{"formula": "Mg2CaF6", "sg": "C2/m, monoclinic", "xc": "an optimally tuned hybrid", "calculated E_gap [eV]": 13.04}
{"formula": "ordered Ag2Sn0.5Si0.5STe2", "sg": "Cm, monoclinic", "xc": "PBEsol", "calculated E_gap [eV]": 0.00}
{"formula": "YEr2Tl3Se6", "sg": "C2/m, monoclinic", "xc": "HSE06", "remark": "4f levels left out", "calculated E_gap [eV]": 1.67}
{"formula": "CdPb4S3Se2", "sg": "I4mm, tetragonal", "case": "(100) slab, 8.4 Å thick", "xc": "TASK", "calculated E_gap [eV]": 2.24}
{"formula": "TiGeSi2O8", "sg": "Pm, monoclinic", "xc": "HSE06", "calculated E_gap [eV]": 3.00}
{"formula": "AgSnZnMnSe4", "sg": "C2", "xc": "HSE06", "calculated E_gap [eV]": 0.00}
{"formula": "SrInGaO4", "sg": "Imma", "case": "on the lattice of BaInGaO4", "xc": "GW (G0W0 from HSE06)", "calculated E_gap [eV]": 3.52}
{"formula": "GaCuTe2", "sg": "R3m, rhombohedral", "xc": "HSE06", "calculated E_gap [eV]": 0.00, "experiment": "GaCuTe2 (chalcopyrite, I-42d): band gap = 1.18 eV"}
{"formula": "CBr3F", "sg": "Pnma, orthorhombic", "case": "P = 1.5 GPa", "xc": "HSE06+D3(BJ)", "calculated E_gap [eV]": 4.70}
{"formula": "NbAs", "sg": "I4_1md, tetragonal", "case": "strained +0.75% in shear between [100] and [001]", "xc": "PBEsol", "calculated E_gap [eV]": 0.00, "experiment": "unstrained NbAs (I41md): band gap = 0 eV (a metal, no gap)"}
{"formula": "Bi4ScMg2Ba2", "sg": "C2/m, monoclinic", "xc": "r2SCAN+SOC", "calculated E_gap [eV]": 0.00}
{"formula": "AlGa2Y", "sg": "Pnma, orthorhombic", "xc": "r2SCAN", "calculated E_gap [eV]": 0.00}
{"formula": "In4PBi2Sb", "sg": "P-4m2", "xc": "M11", "remark": "doubtful: the run may have ended in a false, metastable or unconverged electronic or spin state", "calculated E_gap [eV]": 1.51}
{"formula": "corundum-type Ta2Mg4O9", "case": "(11-20)-plane biaxial strain: +1%", "xc": "PBEsol", "calculated E_gap [eV]": 4.24}
{"formula": "PdTe2Se2", "sg": "C2/m, monoclinic", "xc": "HSE06", "calculated E_gap [eV]": 0.00}
{"formula": "YPdAl5", "sg": "P4/mmm", "case": "on the lattice of YNiAl5", "xc": "HSE06", "calculated E_gap [eV]": 0.00}
{"formula": "SrFe2Sb2", "sg": "P-3m1", "case": "on the lattice of SrMn2Sb2", "xc": "HSE06", "remark": "doubtful: it relaxed to a cell whose proportions differ from the given one's by over 8%", "calculated E_gap [eV]": 0.00}
{"formula": "IrKRb2H6", "sg": "Fm-3m, cubic", "xc": "HSE06", "calculated E_gap [eV]": 4.38}
{"formula": "SbAl7As8", "sg": "Pmm2, orthorhombic", "xc": "PBEsol", "calculated E_gap [eV]": 0.00}
{"formula": "ordered Ga0.5Al0.5SiCN", "sg": "Pm, monoclinic", "xc": "G0W0 with spin-orbit coupling", "calculated E_gap [eV]": 4.17}
{"formula": "ZnAlSn6Ca4", "sg": "P1, triclinic", "xc": "optB88-vdW", "calculated E_gap [eV]": 0.00}
{"formula": "ordered CuBTe0.5Se1.5", "sg": "C2, monoclinic", "xc": "HSE06", "calculated E_gap [eV]": 2.06}
{"formula": "InTa4SiC2", "sg": "P-6m2, hexagonal", "xc": "r2SCAN", "calculated E_gap [eV]": 0.00}
{"formula": "BiCuNi", "sg": "P4/nmm, tetragonal", "xc": "HSE06", "calculated E_gap [eV]": 0.00}
{"formula": "Pd6ScLi5", "sg": "Cmmm, orthorhombic", "xc": "r2SCAN", "calculated E_gap [eV]": 0.00}
{"formula": "Mg2LuNbO6", "sg": "R3", "xc": "HSE06", "calculated E_gap [eV]": 5.42}
{"formula": "Cu2YAs2", "sg": "P-3m1, trigonal", "case": "(11-20) slab, 8.1 Å thick", "xc": "HSE06", "calculated E_gap [eV]": 0.00}
{"formula": "FeSi5", "sg": "I4/mcm, tetragonal", "xc": "AM05", "calculated E_gap [eV]": 0.00}
{"formula": "Mg2VP3O11", "sg": "P2_1/c, monoclinic", "xc": "HSE06", "calculated E_gap [eV]": 3.37}
{"formula": "ordered Ge1.5Si1.5C", "sg": "R3m, rhombohedral", "xc": "LDA", "calculated E_gap [eV]": 0.00}
{"formula": "Bi2SnSe2Te2", "sg": "R3m, rhombohedral", "xc": "optB86b-vdW", "calculated E_gap [eV]": 0.00}
{"formula": "HgGaSbTe", "sg": "R3m", "case": "(11-20) surface, 8.9 Å film", "xc": "N12-SX", "calculated E_gap [eV]": 1.34}